Compound & Space group & lab value & Functional & Remark & Result \\
\hline
BiB3O6 & C2 & bulk modulus 38 GPa (high-pressure powder XRD) & HSE06 & relaxed again to a b axis 13% longer than its try's & bulk modulus calculated with the HSE06 hybrid functional 53 GPa; elastic shear modulus μ at the HSE06 level 29 GPa; E (HSE06) 73 GPa \\
zincblende CdTe & F-43m & bulk modulus 42 GPa (cubic ZnS type, mean cation polyhedral modulus, equals crystal's by symmetry), shear modulus 14.2 GPa, Young's modulus 37 GPa (zincblende) & HSE06+D3 & - & bulk modulus calculated with the HSE06 hybrid functional 46 GPa; elastic shear modulus μ at the HSE06 level 14 GPa; E (HSE06) 39 GPa; mean sound speed 1.73 km s⁻¹; modulus of rigidity for the most compliant shear plane and direction 8.2 GPa \\
Ta3N5 & Cmcm & - & HSE06 & - & bulk modulus calculated with the HSE06 hybrid functional 265 GPa; elastic shear modulus μ at the HSE06 level 112 GPa; E (HSE06) 295 GPa \\